[r2SCAN+rVV10] Ra₃CeSe₇ in Imm2, #44: volume = 32.7 Å³ per atom
[r2SCAN+U] Fe₂₁Al₉O₄₀ in C2, #5: volume = 10.2 Å³ per atom
[r2SCAN+rVV10] Cs₂RbCa₂Cl₇ in I4/mmm, #139: volume = 32.7 Å³ per atom
[r²SCAN] ordered Mg₀.₃₇₅Cd₀.₂₅Zn₀.₃₇₅O in Cm, #8, at 6 GPa: volume = 12.4 Å³ per atom
[r²SCAN] LiLa2S3 in C2/m: volume = 24.2 Å³ per atom
[r²SCAN] AgPdF6 in Cc: volume = 13.1 Å³ per atom [lab value: AgPdF6 (P-1): volume 13.19 Å³/atom (diffraction)]
[r²SCAN] AgCuAl in P6̄m2, #187: volume = 14.6 Å³ per atom
[vdW-DF2] La₄PdCuZn₂ in P6̄m2, #187: volume = 29.7 Å³ per atom
[r2SCAN+U] Cu₆CrO₈ in Fm3̄m, #225: volume = 12.3 Å³ per atom
[r²SCAN] Y3Au2Pd3 in P-62m: volume = 21.1 Å³ per atom
[WC] NaScSTe in Cc, #9: volume = 25.0 Å³ per atom
[r2SCAN+rVV10] BiAsS₃ in P2₁/c, #14: volume = 25.2 Å³ per atom